Simulation summary

Calculations on N on S's site in MgPSeS2 (C2/m) with r²SCAN+rVV10 with HSE06 band edges (remark: further charges may be stable) yield a (+/-) charge transition level above the VBM of 0.75 eV and a (+/-) charge transition level below the CBM of 2.70 eV.
Calculations on O_i in Tm4O4(BO3)Cl (P2_1/c, No. 14) (at the allowed chemical potentials that minimize its formation energy) with r²SCAN with HSE06 band edges yield a ΔEf(q = +1) with the Fermi energy at the VBM of 1.93 eV, a ΔEf(q = 0) with the Fermi energy at the VBM of 2.33 eV, a ΔEf(q = -1) with the Fermi energy at the VBM of 4.72 eV and a ΔEf(q = -2) with the Fermi energy at the VBM of 7.42 eV.
Calculations on Au4Zn5Al (C2/m, No. 12) with r²SCAN yield a PDOS(EF) of gold 5d orbitals per eV per atom of Au of 0.054, a PDOS(EF) of zinc 3d orbitals per eV per atom of Zn of 0.005 and a PDOS(EF) of aluminum 3p orbitals per eV per atom of Al of 0.28.
Calculations on CrSbSe2 (R-3m, No. 166) with r²SCAN yield a Fermi-level density of states of 0.17 per eV per atom.
Calculations on GdCoB4 (Pbam, No. 55) with r²SCAN yield a volume of 9.7 Å³ per atom.
With r²SCAN+rVV10, we obtain for Rb2Sm2PaTe6 (C2/m) a local magnetic moment on Pa excluding 4f moments of 1.05 μ_B.
Calculations on Ti3OsIr (I4mm, No. 107) with r²SCAN yield a ΔEf of -0.77 eV/atom.
With LDA, we obtain for LaZn2Al2 (I4/mmm, No. 139) a volume of 18.8 Å³ per atom. In experiments on it, the volume is 20.29 Å³/atom (diffraction).
With mBEEF, we obtain for Na2Li2TiO4 (C2/m) (on the lattice of Na2Li2HfO4) a calculated band-gap energy of 3.07 eV.
With HSE06, we obtain for Cs2Pt3Se4 (Fmmm, No. 69) a calculated band-gap energy of 2.16 eV.
With r²SCAN+rVV10, we obtain for Ba2InCrTe5 (Cmc2_1, No. 36) an energy separation to the next valence band of the same spin of 0.07 eV.
Calculations on MgZnTe2 (Pmn2_1, No. 31) with r²SCAN+rVV10 yield an occupation n_3d per Zn atom of 10, a Zn 3d-band center vs. VBM (occupied states) of -6.57 eV, an occupation n_5s per Te atom of 1.9, a Te 5s-band center vs. VBM (occupied states) of -10.57 eV, an occupation n_5p per Te atom of 5.2 and a Te 5p-band center vs. VBM (occupied states) of -1.91 eV.
Calculations on Mo4BS8Br3 (P-6, No. 174) with r²SCAN+rVV10 yield a shear modulus of elasticity of 19 GPa and a Young's modulus of 48 GPa.
Calculations on a zinc-for-boron substitution in BaLiBO3 (No. 14) (doped with 12.5% zinc) with BEEF-vdW yield a total spin moment per cell of 1 μ_B and a largest atomic spin magnetic moment of 0.296 μ_B.
With r²SCAN + spin-orbit coupling, we obtain for ruthenium diboride (Pmmn, No. 59) (remark: The undoped crystal's own electrons and holes change the coefficient by 10 μV/K or more up to 10²¹ per cm³ at 300 K, up to 10²¹ at 600 K and up to 10²¹ at 900 K, and the second set's often at heavier doping and lower temperature too. Those values, of which some even have their sign reversed, hang on the overlap, and on giving electrons and holes the same relaxation time. r2SCAN can close a real gap. HSE06 gives these bands no gap) a Seebeck coefficient along c at zero doping and T = 300 K of -8 μV K⁻¹, a Seebeck coefficient along c at zero doping and T = 600 K of -17 μV K⁻¹ and a Seebeck coefficient along c at zero doping and T = 900 K of -26 μV K⁻¹.
Calculations on Al on Si's site in stannite Cu2ZnSiS4 (I-42m) with r²SCAN with HSE06 band edges yield a (0/-) charge transition level above the VBM of 0.15 eV and a (0/-) charge transition level below the CBM of 2.39 eV.
With r²SCAN+rVV10 with HSE06 band edges, we obtain for interstitial Au in Y3Au3Bi4 (I-43d) (in the growth that favours it most) a defect formation enthalpy with the Fermi energy at midgap of 0.52 eV.
Calculations on C5H11NO2S (P2_1, No. 4) with r²SCAN+rVV10 yield an occupation n_2p per C atom of 2.8, a C 2p-band center vs. VBM (occupied states) of -5.51 eV, an occupation n_1s per H atom of 0.6, a H 1s-band center vs. VBM (occupied states) of -6.06 eV, an occupation n_2p per O atom of 4.7 and an O 2p-band center vs. VBM (occupied states) of -3.29 eV.
With r²SCAN+rVV10, we obtain for actinium iodide (P6_3/m, No. 176) an energy above the ground-state hull of 0.0 meV/atom, a cohesive energy (E_coh) of 3.89 eV/atom, a crystallographic density Dx of 6.03 g cm⁻³ and a formation energy with SOC of -1.822 eV/atom.
Calculations on Mg2Pd3Al5 (Cmc2_1, No. 36) with r²SCAN yield a ΔEf of -0.56 eV/atom.
Calculations on C10H10Ag3N3O12S2 (Pc, No. 7) with r²SCAN+rVV10 yield a density of states effective mass for electrons of 5.3 m_e, an effective density of states for electrons at T = 300 K of 3.1e+20 cm⁻³, an energy offset of the second conduction band from the first of 0.00 eV, a hole effective mass mh* of 6.7 m_e, a mdh* of 5.4 m_e and a valence band effective density of states Nv at 300 K of 3.1e+20 cm⁻³.
Calculations on CrNi3Pd (P-1, No. 2) with r²SCAN yield a magnetic moment per atom of 0.33 μB per atom.
Calculations on a neutral P-on-As antisite in Cs2Sr2PAs (P4mm) (24-atom cell) with HSE06 yield a calculated maximum gap around the Fermi energy of 1.739 eV and a calculated highest occupied to lowest unoccupied eigenvalue gap of 1.739 eV.
With r²SCAN+rVV10 with HSE06 band edges, we obtain for Cl_S in orthorhombic silicon disulfide (Ibam, No. 72) (at the allowed chemical potentials that minimize its formation energy) a defect formation enthalpy with the Fermi energy at midgap of 1.77 eV.